DFT results

compound; symmetry; system; method; remark; result; lab value
rock-salt SnSb; Fm-3m; -; r²SCAN; -; "lowest plasma energy E_p over electric-field directions 8.68 eV; flat-surface solar absorptance 16 %; LSPR quality factor −ε′/ε″ (λ = 800 nm) 0.98; reflectance at 800 nm 82 %; daylight transmittance at a film thickness of 10 nm 14 %"; -
GdNaO2; R-3m; -; PBE; -; "shear modulus μ 46 GPa; Young's modulus (Y) 116 GPa"; -
HfZrO4; I-4m2; +3% biaxial strain in the (001) plane; PBEsol; -; "lowest Γ-point phonon frequency excluding acoustic modes (imaginary reported as negative) 123.0 cm^-1; ⟨ε_∞⟩ 4.344; polarization-averaged long-wavelength refractive index 2.084; optical anisotropy Δn (n_e − n_o) -0.029"; -
SnCu2Pd; P-6m2; -; PBEsol; -; "density 8.905 g/cm3; ⟨d_NN⟩ 2.476 Å; cell parameter a 3.972 Å; cell parameter along the c axis 4.808 Å; mean bond length between the Pd site and its 6 nearest neighbours 2.579 Å"; -
Cs3Sn2Br9; P-3m1; -; r²SCAN+rVV10; -; magnetization M 0.00 μB/atom; -
Tl2Pd; Fm-3m; (1 1 0) face; r²SCAN+rVV10; -; vacuum work function 4.08 eV; -
InTeI; P3m1; -; r²SCAN with spin-orbit coupling; -; "overall weight of one spin axis in the CB-edge spin texture with the r2SCAN meta-GGA 50 %; valence-band-edge valley splitting calculated with r²SCAN 0.000 meV"; -
NiSb2O6 (nickel(II) antimonate); P42/mnm; -; PBEsol+DMFT at 600 K; -; magnetic-ion contribution to the states at the poorer edge of that gap 0.0 %; -
O3-RhNaO2; -; -3% biaxial strain in the (0001) plane; PBEsol; -; "lowest Γ-point phonon frequency excluding acoustic modes (imaginary reported as negative) 182.7 cm^-1; average κ_L at 300 K 38.81 W/m-K; in-plane (⊥ c) lattice thermal conductivity at 300 K 53.59 W/m-K; c-axis lattice thermal conductivity at 300 K 9.245 W/m-K; direction-averaged lattice contribution to the thermal conductivity at 300 K with every element isotopically pure 38.86 W/m-K"; -
InGaN2; I-42d; on the lattice of ScInN2; PBE0; -; calculated band gap E_g 1.59 eV; In0.5Ga0.5N (alloy, wurtzite, P63mc): band gap 1.75 eV (film, 295 K, optical absorption)
hcp titanium; -; -2.4% biaxial strain in the (0001) plane; GFN1-xTB (tight binding); -; lowest Γ-point phonon frequency excluding acoustic modes (imaginary reported as negative) 147.8 cm^-1; -
CuGaI4; I-4; temperature: 300, bands: hse06, carriers: holes, doping: 19; perturbation theory (r²SCAN); -; ε_∞ used in AMSET 4.9; -
V-phase AlSc2Si2; -; -; PBEsol, fully quasi-harmonic; -; mean linear thermal expansion coefficient at 300 K (full QHA, PBEsol) 11.0 ppm/K; -
beta-K2SO4-type caesium selenate; Pnma; gap: G0W0; the Bethe-Salpeter equation (on r²SCAN's bands); -; "lowest singlet exciton binding energy from the Bethe–Salpeter equation 2.123 eV; first bright exciton energy above S_1 1257 meV; energy difference ΔE between the first non-dark singlet state and the lowest singlet state 1257 meV; exciton singlet–triplet splitting 459.7 meV"; -
L12 lanthanum tristannide; -; -; PBE; -; D(E) averaged from about 0.4 eV below to about 0.4 eV above E_F 0.583 states/eV per atom; -
fluorite CdF2; Fm-3m; at 12 GPa; LDA; -; calculated lowest direct band-gap energy E_dir 3.436 eV; CdF2 (Fm-3m) at ambient pressure: smallest direct gap 8.7 eV
Sr4Cl7F; P-43m; -; vdW-DF-C09; doubtful: the cell and its end members may not have kept one structure; enthalpy of mixing ΔH_mix from the Fm-3m end members SrF2 and SrCl2 63.71 meV per atom; -
AlTi2B2; P63/mmc; -; r²SCAN; -; r2SCAN square-wire resistivity ρ (w = 8 nm, T = 300 K) 22.6 μΩ-cm; -
Ru2LiSi; Fm-3m; -; r²SCAN; -; "density 8.23 g/cm3; crystal binding energy relative to isolated atoms 5.05 eV/atom; density of states at the Fermi energy 0.89 per eV per atom"; -
hcp Mg; P63/mmc; -; PBEsol; -; bulk modulus B 37 GPa; bulk modulus 35.5 GPa (hcp, from elastic constants)
Ir7Os2C; P-6m2; -; time-dependent r²SCAN; -; TDDFT principal electron energy-loss peak position 33.7 eV; -
AlNaSiS4; I-4; -; PBE; -; "density 2.10 g/cm3; crystal binding energy relative to isolated atoms 4.03 eV/atom"; -
BiSbSe2I2; Pmc21; sheet, 2 layers; PET-OMAD-S+D3(BJ) (machine-learned potential); -; cleaving energy 0.92 J/m²; -
Ga2Sr3Se6; C2/c; -; HSE06; -; calculated band gap E_g 3.14 eV; -